Computed values

Compound & Symmetry & System & Functional & Remark & Result & lab value \\
\hline
AlVO4-type AlPO4 & P-1 & - & r²SCAN, harmonic & - & high-to-low edge ratio of the lowest-lying vibrational band gap at the r2SCAN level (1 if no gap opens) 1.17; ZPVE (r²SCAN) 103.4 meV per atom; lattice vibrational entropy (r2SCAN, T = 298 K) 71.4 J/(mol K) & AlPO4 (phase not stated): standard entropy 90.8 J/(mol K) (single crystal, 298 K) \\
Fe & Fm$\bar{3}$m & uniaxial ε_[111] = +1.5%, ε$_{⊥}$ = 0 & PBEsol+DMFT & - & coefficient of the T-linear term in the electronic heat capacity 7.749 mJ/(mol K²) & unstrained Fe (α, Im-3m): Sommerfeld coefficient 4.98 mJ/(mol K²) (low-temperature specific heat) \\
Zr$_{2}$BaF$_{11}$ & Ibam & - & DFT (r2SCAN) & - & distance to the convex hull 106 meV per atom; cohesive energy per atom 5.38 eV atom⁻¹; N(E$_{F}$) 0.75 per eV per atom; unrenormalised electronic heat capacity coefficient 24.8 mJ/(mol K²); ρ 3.50 g/cc & - \\
amorphous Si$_{6}$CH$_{3}$ (1.992 g/cm3) & - & - & r²SCAN+rVV10 & a learned potential made the glass; the alloy has partly unmixed & vibrational entropy (300 K) 1.92 k_B per atom; energy of zero-point motion 128 meV per atom & - \\
Sb-substituted Ag$_{3}$Sn (1 of 6 Sn sites) & - & - & DFT (r2SCAN) & - & relative volume change upon formation from the pure elements -5.49 %; heat of formation -0.00421 eV/atom; decomposition energy (compound minus competing phases) 0.0080 eV/atom & - \\
Nb3MoGa2C2 & P3m1 & - & DFT (r2SCAN) & - & distance to the convex hull 40 meV per atom; cohesive energy per atom 6.22 eV atom⁻¹; N(E$_{F}$) 0.40 per eV per atom; unrenormalised electronic heat capacity coefficient 7.60 mJ/(mol K²); ρ 7.91 g/cc & - \\
Cu$_{4}$PdHf & F$\bar{4}$3m & - & DFT (r2SCAN) & - & distance to the convex hull 0.0 meV per atom; cohesive energy per atom 4.67 eV atom⁻¹; N(E$_{F}$) 0.37 per eV per atom; unrenormalised electronic heat capacity coefficient 5.22 mJ/(mol K²); ρ 11.22 g/cc; ΔH$_{f}$ (incl. SOC) -0.333 eV atom⁻¹ & - \\
AuPdMn$_{2}$ & Pmmm & - & DFT (r2SCAN) & - & distance to the convex hull 29 meV per atom; cohesive energy per atom 3.91 eV atom⁻¹; N(E$_{F}$) 0.33 per eV per atom; unrenormalised electronic heat capacity coefficient 3.12 mJ/(mol K²); ρ 10.94 g/cc; ΔH$_{f}$ (incl. SOC) -0.423 eV atom⁻¹ & - \\
Sn$_{2}$Se$_{3}$ & Cc & - & r²SCAN+rVV10 & - & vibrational contribution to the entropy at 50 K 48.0 J/(mol K); vibrational contribution to the entropy at 100 K 102.5 J/(mol K); vibrational contribution to the entropy at 200 K 176.5 J/(mol K); vibrational contribution to the entropy at 298 K 224.0 J/(mol K); vibrational contribution to the entropy at 600 K 309.5 J/(mol K); vibrational contribution to the entropy at 1000 K 372.5 J/(mol K) & - \\
Ru$_{5}$Ti$_{2}$SiB$_{2}$ & P4/mbm & - & DFT (r2SCAN) & - & distance to the convex hull 0.0 meV per atom; cohesive energy per atom 6.53 eV atom⁻¹; N(E$_{F}$) 0.44 per eV per atom; unrenormalised electronic heat capacity coefficient 10.3 mJ/(mol K²); ρ 8.86 g/cc & - \\
half-Heusler SnPdHf & - & - & DFT (r2SCAN) & - & vibrational contribution to the entropy at 50 K 11.1 J/(mol K); vibrational contribution to the entropy at 100 K 38.7 J/(mol K); vibrational contribution to the entropy at 200 K 81.6 J/(mol K); vibrational contribution to the entropy at 298 K 109.5 J/(mol K); vibrational contribution to the entropy at 600 K 160.8 J/(mol K); vibrational contribution to the entropy at 1000 K 198.9 J/(mol K) & - \\
AgNi$_{2}$Mg$_{6}$ & C2/m & - & PBEsol+DMFT & - & coefficient of the T-linear term in the electronic heat capacity 10.656 mJ/(mol K²) & - \\
PtRu$_{3}$La$_{2}$ & R$\bar{3}$m & - & PBEsol+DMFT & - & coefficient of the T-linear term in the electronic heat capacity 10.818 mJ/(mol K²) & - \\
Sn$_{5}$Ag$_{6}$Ca$_{3}$ & Immm & element: Ca & a learned potential, harmonic, on a structure that the potential relaxed and DFT didn't & - & upper edge divided by lower edge of the lowest-frequency gap in the phonon spectrum computed with a machine-learning force field (1 without a gap) 1; zero-point energy from a machine-learned potential 20.6 meV per atom; vibrational contribution to the entropy at T = 298 K (ML potential) 609 J/(mol K); MLIP-predicted mean calcium phonon frequency 145 cm-1; rms displacement of Ca along one axis at 298 K from a machine-learned potential 0.113 angstrom & - \\
TiAl & Pmma & - & DFT (r2SCAN) & - & lowest zone-centre optic mode frequency (negative when imaginary) 153.8 cm-1; average linear thermal expansion coefficient at 300 K 9.210 ×10⁻⁶ K⁻¹; Grüneisen γ(300 K) 1.425; C$_{p}$(300 K) 46.00 J/(mol K); S at 298.15 K 48.04 J/(mol K) & TiAl (δ): standard entropy 52.3 J/(mol K) (298 K); TiAl (P4/mmm): heat capacity 48.6 J/(mol K); TiAl (γ, P4/mmm): linear thermal expansion coefficient 11 10⁻⁶/K (polycrystal, 300 K) \\
Zn$_{4}$RhCa & F$\bar{4}$3m & - & DFT (r2SCAN) & - & distance to the convex hull 80 meV per atom; cohesive energy per atom 2.56 eV atom⁻¹; N(E$_{F}$) 0.61 per eV per atom; unrenormalised electronic heat capacity coefficient 8.70 mJ/(mol K²); ρ 7.20 g/cc & - \\
Ru$_{5}$Ta & P$\bar{6}$2m & - & DFT (r2SCAN) & - & distance to the convex hull 75 meV per atom; cohesive energy per atom 6.68 eV atom⁻¹; N(E$_{F}$) 1.07 per eV per atom; unrenormalised electronic heat capacity coefficient 15.12 mJ/(mol K²); ρ 13.38 g/cc; ΔH$_{f}$ (incl. SOC) -0.108 eV atom⁻¹ & - \\
Sn$_{12}$Pd$_{4}$Ca & Im$\bar{3}$ & - & DFT (r2SCAN) & - & distance to the convex hull 55 meV per atom; cohesive energy per atom 3.68 eV atom⁻¹; N(E$_{F}$) 0.45 per eV per atom; unrenormalised electronic heat capacity coefficient 18.0 mJ/(mol K²); ρ 7.42 g/cc; ΔH$_{f}$ (incl. SOC) -0.287 eV atom⁻¹ & - \\
V2Ni3PtSi6 & Fmm2 & - & PBEsol+DMFT & - & coefficient of the T-linear term in the electronic heat capacity 26.83 mJ/(mol K²) & - \\
Sc4NiPd2Zn & R-3m & - & DFT (r2SCAN) & - & distance to the convex hull 20 meV per atom; cohesive energy per atom 4.46 eV atom⁻¹; N(E$_{F}$) 0.73 per eV per atom; unrenormalised electronic heat capacity coefficient 13.76 mJ/(mol K²); ρ 6.13 g/cc & - \\
RhPtBa$_{2}$N$_{2}$ & Pmmm & - & DFT (r2SCAN) & - & distance to the convex hull 7 meV per atom; cohesive energy per atom 4.82 eV atom⁻¹; N(E$_{F}$) 0.31 per eV per atom; unrenormalised electronic heat capacity coefficient 4.44 mJ/(mol K²); ρ 8.00 g/cc; ΔH$_{f}$ (incl. SOC) -0.678 eV atom⁻¹ & - \\
Sc4SnGeN2 & P-6m2 & - & DFT (r2SCAN) & - & distance to the convex hull 69 meV per atom; cohesive energy per atom 5.52 eV atom⁻¹; N(E$_{F}$) 0.29 per eV per atom; unrenormalised electronic heat capacity coefficient 5.52 mJ/(mol K²); ρ 5.13 g/cc; ΔH$_{f}$ (incl. SOC) -1.419 eV atom⁻¹ & - \\
Sn$_{4}$As$_{3}$ & R$\bar{3}$m & - & PBEsol with the coupling to phonons & - & electronic heat capacity coefficient γ$_{el}$ 7.18 mJ/(mol K²) & Sommerfeld coefficient 6.657 mJ/(mol K²) (in a structure assigned to a non-centrosymmetric group, from 0.37 to 2 K, by heat capacity, on a single crystal) \\
RhNiSr$_{3}$O$_{6}$ & R$\bar{3}$c & - & DFT (r2SCAN) & - & distance to the convex hull 0.0 meV per atom; cohesive energy per atom 5.13 eV atom⁻¹; N(E$_{F}$) 0.32 per eV per atom; unrenormalised electronic heat capacity coefficient 8.2 mJ/(mol K²); ρ 5.92 g/cc & - \\